Within PET-OMat-S (machine-learned potential), tetragonal LaPtPdAl2 intermetallic (P4/nmm) is found to have a ΔEf of -1.0 eV atom⁻¹.
tetragonal TiTa2O4N2 (P4_2/mnm) was studied in r²SCAN, where its ΔEf equals -2.5 eV atom⁻¹.
CoSn-type RhPb was studied in PBE0, where its ΔEf equals -0.3 eV atom⁻¹. In the lab, it shows a formation enthalpy of -33 kJ/mol (high-temperature direct synthesis calorimetry).
tetragonal BaMgAsF (P4/nmm) was studied in r2SCAN+rVV10, where its ΔEf equals -2.3 eV atom⁻¹.
Within PET-OMat-S (machine-learned potential), orthorhombic Ta3Ga4 intermetallic (Immm) is found to have a ΔEf of 0.0 eV atom⁻¹.
fluorite-type CoSi2 (Fm-3m) was studied in vdW-DF-cx, where its ΔEf equals -0.5 eV atom⁻¹. As measured, CoSi2 (Fm-3m) has a formation enthalpy of -98.7 kJ/mol (powder, 298 K, Knudsen effusion mass spectrometry).
Within r2SCAN+rVV10, monoclinic La4SbTe2Se (P2/m) is found to have a ΔEf of -1.9 eV atom⁻¹.
Within MS1, trigonal tantalum tin platinum selenide (TaSn2PtSe8) (P3m1) (remark: doubtful: it includes the strain energy of another functional's geometry) is found to have a ΔEf of -0.4 eV atom⁻¹.
Within PET-MAD-S 1.6 (machine-learned potential), tetragonal copper tin antimonide (CuSnSb) (I4mm) (remark: doubtful: it includes the strain energy of another functional's geometry) is found to have a ΔEf of 0.2 eV atom⁻¹.
Within r²SCAN, tetragonal gadolinium molybdenum oxide (Gd2MoO6) (I-42m) is found to have a ΔEf of -3.1 eV atom⁻¹.
Within LDA, tetragonal AgIn3Sb2Se2 (P-4m2) (remark: doubtful: it includes the strain energy of another functional's geometry) is found to have a ΔEf of -0.2 eV atom⁻¹.
Within optB86b-vdW, rhombohedral InGa2BAs4 (R3m) (remark: doubtful: it includes the strain energy of another functional's geometry) is found to have a ΔEf of 0.0 eV atom⁻¹.
half-Heusler MgAuSn was studied in r²SCAN, where its ΔEf equals -0.5 eV atom⁻¹.
Within optB88-vdW, monoclinic Rb3Nb2AsSe11 (Cc) is found to have a ΔEf of -0.8 eV atom⁻¹.
Within r²SCAN, Al8P4As3Sb (P3m1) is found to have a ΔEf of -0.6 eV atom⁻¹.
monoclinic Ba6AsPo2I3 (C2/m) was studied in r2SCAN+rVV10, where its ΔEf equals -1.8 eV atom⁻¹.